At the r²SCAN level, ordered CsPt2Ge1.5Si0.5 (Cmcm) shows a ΔHf of -0.53 eV/atom. At the r2SCAN+rVV10 level, ordered Ga2Te1.75Se1.25 (Pm) shows a calculated bandgap of 1.23 eV. According to r²SCAN, TiHfC (Pmmn) has a reflectance at a wavelength of 450 nm of 43 %, a reflectance at a wavelength of 550 nm of 46 %, a reflectance at a wavelength of 633 nm of 46 % and a reflectance at a wavelength of 650 nm of 47 %. At the r²SCAN level, PdRh2Ca6 (Immm) shows an average QTAIM charge of Ca of 1.16 e, an average QTAIM charge of Rh of -2.39 e and an average QTAIM charge of Pd of -2.18 e. According to r²SCAN, Al2O3 covered by NbV (remark: a learned potential made the glass; this method failed a lab check: effective work function on HfO₂) has an effective work function of 3.72 eV. At the r²SCAN level, TlRh(SO4)2 (C2/m) shows an energy above hull (E_hull) of 0.0 meV atom⁻¹, a cohesive energy per atom of 4.30 eV/atom, a volumetric mass density of 4.90 g/cm³ and a spin-orbit-corrected formation energy per atom of -1.272 eV/atom. According to r2SCAN+rVV10, C19H15ClN2O (P-1) has an EFG Vzz (O) of 13.3 ×10²¹ V/m², an EFG asymmetry (O) of 0.07, a modulus of the oxygen nuclear quadrupole coupling e²Qq/h of 8.26 MHz, a highest pure quadrupole resonance frequency of oxygen of 2.48 MHz, an EFG Vzz (Cl) of 34.2 ×10²¹ V/m² and an EFG asymmetry (Cl) of 0.12. According to r2SCAN+rVV10, BiAgBa (P63/mmc) has a ΔHf of -0.79 eV/atom. According to LDA (VWN), cubic SnSrO3 (biaxially strained by +1.5% in the (111) plane) has a directional harmonic mean hole mass ⟨1/mh*⟩⁻¹ of 0.996 m₀. According to r2SCAN+rVV10 shifted to the HSE06 gap, WS2 (P-6m2) has an ordinary-ray index of refraction at a wavelength of 589 nm of 3.99 and a nc(589 nm) of 2.75. Experimentally, WS2 (P63/mmc) has a refractive index of 3.75 (at 1550 nm, in the basal plane, spectroscopic ellipsometry). Experimentally, WS2 (layered, uniaxial, P63/mmc) has a refractive index of 2.44 (at 1550 nm, along c, spectroscopic ellipsometry). At the LDA level, Mo2TaCN2 (Cm) shows an electronic DOS in a window of about ±0.2 eV centered on the Fermi energy of 0.297 states/eV per atom. According to r2SCAN+rVV10, a-Ge44Si23Te20Se13 (at.%) (remark: a learned potential made the glass) has a specific heat capacity in the harmonic approximation at 500 K of 0.326 J g⁻¹ K⁻¹ and a specific heat capacity in the harmonic approximation at 600 K of 0.329 J g⁻¹ K⁻¹. According to r2SCAN+rVV10, orthorhombic CsPbCl3 (Pnma) has an energy above hull (E_hull) of 10 meV atom⁻¹, a cohesive energy per atom of 3.39 eV/atom, a volumetric mass density of 4.29 g/cm³ and a spin-orbit-corrected formation energy per atom of -1.766 eV/atom. In the lab, it shows a density of 4.24 g/cm³ (orthorhombic, 298 K). At the r2SCAN+rVV10 level, I4/mmm Rb2CaH4(001) on P21 Te2O5(001) shows an interface separation energy of 0.655 J/m², a shortest distance across the interface of 1.77 angstrom and an interfacial dipole shift of -2.74 eV. According to PBEsol0, rocksalt PbTe (Fm-3m) has a calculated bandgap of 1.70 eV. Measurements on PbTe (Fm-3m) find a band gap of 0.29 eV (bulk). At the r2SCAN+U level, ULi2Cl6 (P-31m) shows a magnetic moment of 0.22 μB per atom. According to r²SCAN, Mo_Ti substitutional impurity at the interface between TiC(111) and 4H-SiC(000-1) (sheet concentration of 3.05×10¹⁴ atoms/cm²) (remark: the cell has a built-in field; an idealized interface; this method failed its lab check on Si and Ge) has an electron Schottky barrier height of 0.59 eV and a Schottky barrier height for holes of 2.01 eV. According to r²SCAN, RhScSb2 (P-3m1) has an absorption cross section per unit volume of a small sphere in water from 400 to 700 nm of 14 μm²/μm³ and an absorption cross section per unit volume of a small sphere in water from 700 to 1350 nm of 5.5 μm²/μm³. According to r²SCAN, WNb4Ta5 (P4/mmm) has a stiffness coefficient c11 of 282 GPa, a stiffness coefficient c12 of 161 GPa, a stiffness coefficient c13 of 156 GPa, a stiffness coefficient c33 of 278 GPa, a stiffness coefficient c44 of 48.4 GPa and a stiffness coefficient c66 of 41.9 GPa. At the r²SCAN level, HfP2S6 (R3) shows a magnetic moment of 0.00 μB per atom. According to r²SCAN, CaSr5O6 (C2/m) has a highest lattice vibrational frequency of 488 cm^-1, a highest long-wavelength LO phonon frequency ωLO of 488 cm^-1, an average phonon frequency ⟨ω⟩ of 232 cm^-1, a TD derived from the average phonon frequency of 445 K, a largest gap in the phonon spectrum of 0 cm^-1 and a zero-point energy of 43.1 meV atom⁻¹. According to r²SCAN, Pd2NdO4 (I41/a) has a bulk modulus K of 166 GPa. At the r²SCAN level, MgTl2Li2F6 (R-3m) shows a VB1–VB2 splitting of 0.01 eV. At the r2SCAN with HSE06's shift level, amorphous As41Ge28Te24Se7 (remark: a learned potential made the glass; this method failed a lab check: Tauc gap, between like materials) shows a calculated Tauc gap of 0.568 eV.